Values from experiment

C6H5O3N (P21, 30 atoms per cell, 200 K, diffraction) | measured | unit cell volume 288.6 Å³, or 9.62 Å³ per atom
CoP4O11 (P21/c, Z = 4, diffraction) | measured | unit cell volume 824.1 Å³, or 12.88 Å³ per atom
Li3N (P63/mmc, 8 atoms per cell, 293 K, powder X-ray diffraction) | measured | unit cell volume 69.64 Å³, or 8.70 Å³ per atom
La4Sb3 (I-43d, 28 atoms per cell, powder X-ray diffraction) | measured | unit cell volume 898.4 Å³, or 32.08 Å³ per atom
Ca4P2O9 (P21, 60 atoms per cell, diffraction) | measured | unit cell volume 797.3 Å³, or 13.29 Å³ per atom
YMnO3 (P63cm, 30 atoms per cell, single crystal, powder X-ray diffraction of ground crystal) | measured | unit cell volume 372.9 Å³, or 12.43 Å³ per atom
FeHO2 (Pnma, Z = 4, 298 K, diffraction) | measured | unit cell volume 136.8 Å³, or 8.55 Å³ per atom
K2NiF4 (I4/mmm, 14 atoms per cell, 298 K, powder X-ray diffraction) | measured | unit cell volume 210.4 Å³, or 15.03 Å³ per atom
KRh2As2 (ThCr2Si2 type, I4/mmm, 10 atoms per cell, X-ray diffraction) | measured | unit cell volume 210.9 Å³, or 21.09 Å³ per atom
ErNiGe2 (Immm, Z = 8, single crystal, 295 K, single-crystal X-ray diffraction) | measured | unit cell volume 545.9 Å³, or 17.06 Å³ per atom
TlAs3PbS6 (Fdd2, Z = 16, diffraction) | measured | unit cell volume 4294 Å³, or 24.40 Å³ per atom
Cs2NaCeBr6 (cubic elpasolite (K2NaAlF6 type), Fm-3m, Z = 4) | measured | unit cell volume 1522 Å³, or 38.05 Å³ per atom
Ho2Si2O7 (P-1, 44 atoms per cell, diffraction) | measured | unit cell volume 524 Å³, or 11.91 Å³ per atom
TiTe3O8 (Ia-3, Z = 8, diffraction) | measured | unit cell volume 1318 Å³, or 13.73 Å³ per atom
Nd2Zn3Ge6 (Cmcm, 44 atoms per cell, 293 K, diffraction) | measured | unit cell volume 859.3 Å³, or 19.53 Å³ per atom
Na2Ti2As2O (anti-K2NiF4 type, I4/mmm, Z = 2, 280 K, powder neutron diffraction) | measured | unit cell volume 254.8 Å³, or 18.20 Å³ per atom
Rb4SnO4 (P-1, 18 atoms per cell, 293 K, diffraction) | measured | unit cell volume 404 Å³, or 22.45 Å³ per atom
GaS (hexagonal, P63/mmc, Z = 4) | measured | unit cell volume 170 Å³, or 21.25 Å³ per atom
SmMgSn (I4/mmm, Z = 4, powder X-ray diffraction) | measured | unit cell volume 315.3 Å³, or 26.27 Å³ per atom
CoHO2 (P63/mmc, 8 atoms per cell, diffraction) | measured | unit cell volume 62.15 Å³, or 7.77 Å³ per atom
Gd2IC (P63/mmc, Z = 2) | measured | unit cell volume 185.1 Å³, or 23.14 Å³ per atom
Ba3YB3O9 (P63cm, Z = 6, diffraction) | measured | unit cell volume 1352 Å³, or 14.08 Å³ per atom
IrO2 (rutile, P42/mnm, 6 atoms per cell) | measured | unit cell volume 63.3 Å³, or 10.55 Å³ per atom
CoTeMoO6 (P21212, Z = 2, diffraction) | measured | unit cell volume 235.8 Å³, or 13.10 Å³ per atom